First-principles data

DFT (r2SCAN) run on monoclinic PtPdLa2O6 (space group #12) finished: average volume per atom = 13.6 Å³ per atom
DFT (r2SCAN) run on monoclinic Gd3La13O24 (space group #5), temperature: 300 K finished: median mean free path of heat-carrying phonons = 93 nm, κ-weighted median phonon speed = 2.6 km s⁻¹, median τph (heat carriers) = 25 ps
DFT (r2SCAN) run on BaScBS4 (space group P21/m) finished: effective electron mass in the b direction = 0.87 m_e, conduction-band effective mass at 2° from [10−1] = 1.3 m_e, conduction-band effective mass at 17° from [101] = 2.0 m_e
DFT (r2SCAN) run on orthorhombic PtPd3Ge2 (space group #72) finished: average net Bader charge per Pd atom = -0.16 e, average net Bader charge per Pt atom = -0.57 e, average net Bader charge per Ge atom = 0.52 e
r²SCAN+rVV10 run on B2 HoMg (100)/cubic Y3Al5O12 (100) stack finished: closest atomic contact across the interface = 2.10 Å, interfacial dipole energy = 0.46 eV
DFT (r2SCAN) run on monoclinic PuLaN2I (space group #11) finished: average volume per atom = 24.4 Å³ per atom
DFT (r2SCAN) run on orthorhombic Zn10ScCa (space group #47) finished: D(EF) = 0.32 per eV per atom
r²SCAN+rVV10 shifted to the HSE06 gap run on triclinic MoRb2S3 (space group #2) finished: theoretical E_onset − Eg = 0.09 eV, optical absorption edge at 10 μm⁻¹ (direct transitions only) = 1.49 eV, direct optical absorption coefficient α at λ = 589 nm = 2.5 per μm, photovoltaic efficiency limit of a 0.5 μm film from direct optical transitions = 28.0 %
DFT (PBEsol) run on orthorhombic Rh3Si4 (space group #62) finished: Tc with μ* = 0.10 = 0.00 K, Tc with μ* = 0.16 = 0.00 K
DFT (r2SCAN) run on Ba2Mg12Al5 (space group R-3m) finished: (ρλ)_max (worst transport axis) = 27.7 ×10⁻¹⁶ Ω m²
DFT (r2SCAN) run on tetragonal Ni2BaSi2 (space group #129) finished: Im ε_inter at ħω = 3 eV = 7.9, Im ε_inter at ħω = 5 eV = 7.8
DFT (r2SCAN) run on orthorhombic Zn5Cu7Ba (space group #44) finished: L* value = 87, a* = 3, CIELAB yellow-blue coordinate b* = 9, C*ab = 9
hybrid DFT (HSE06) run on Na3LiSn2O6 (space group C2/m) finished: theoretical min. direct gap = 4.72 eV, theoretical SOC-corrected band gap = 4.59 eV, theoretical min. direct gap (incl. SOC) = 4.71 eV
DFT (r2SCAN) run on orthorhombic AgNa2As (space group #63) finished: powder SHG coefficient = 0.00 pm/V, max. d_SHG (all polarizations parallel) = 0.00 pm/V
DFT (r2SCAN) run on orthorhombic CoGe(101) slab (space group #62), terminated by Ge over Ge and 2 Co finished: mean in-plane tensile surface stress = 2.5 N/m
hybrid DFT (HSE06) run on monoclinic PuCs2I2Cl4 (space group #12) finished: theoretical band-gap energy = 1.91 eV
DFT (r2SCAN) run on hexagonal SnGaHf4C2 (space group #187) finished: ΔHf = -0.84 eV atom⁻¹
DFT (r2SCAN) run on natroxalate (Na2C2O4) finished: ΔHf = -1.65 eV atom⁻¹; vs experiment: formation enthalpy = -1323 kJ/mol (powder, 298.15 K, solution calorimetry)
hybrid DFT (HSE06) run on zinc-blende GaSb (space group #216), Be_Ga–Be_Ga pair finished: total magnetic moment in charge state -2 = 0 Bohr magnetons
r²SCAN+rVV10 with HSE06 band edges run on LiAlTe2 (space group I-42d), Ni on Li's site, in the growth that favours it most (remark: further charges may be stable) finished: formation energy at the VBM for charge state +2 = 0.34 eV, formation energy at the VBM for charge state +1 = -0.02 eV, formation energy at the VBM for charge state 0 = 0.89 eV, formation energy at the VBM for charge state -1 = 3.20 eV
r²SCAN+rVV10 run on monoclinic C17H16HgO2S2 (space group #4) finished: Hg 5d orbital occupancy per atom = 9.8, normalized first moment of the occupied Hg 5d projected density of states about the VBM = -5.76 eV, H 1s orbital occupancy per atom = 0.7, normalized first moment of the occupied H 1s projected density of states about the VBM = -5.78 eV, C 2p orbital occupancy per atom = 2.8, normalized first moment of the occupied C 2p projected density of states about the VBM = -4.90 eV
LDA+U run on rhombohedral MoVF6 (space group #148) (remark: doubtful: it relaxed to a cell whose proportions differ from the given one's by over 8%) finished: lowest Γ-point phonon frequency excluding acoustic modes (imaginary reported as negative) = 140.8 cm⁻¹
DFT (r2SCAN) run on Hf2Tb2O7 pyrochlore(111) slab (remark: may be polar) finished: surface energy σ = 1.64 J/m²
DFT (r2SCAN) run on tetragonal Tl2PdNaF6(100) slab (space group #139), thickness t = 8.9 Å finished: N(E) within ~0.2 eV of EF = 0.518 states/eV per atom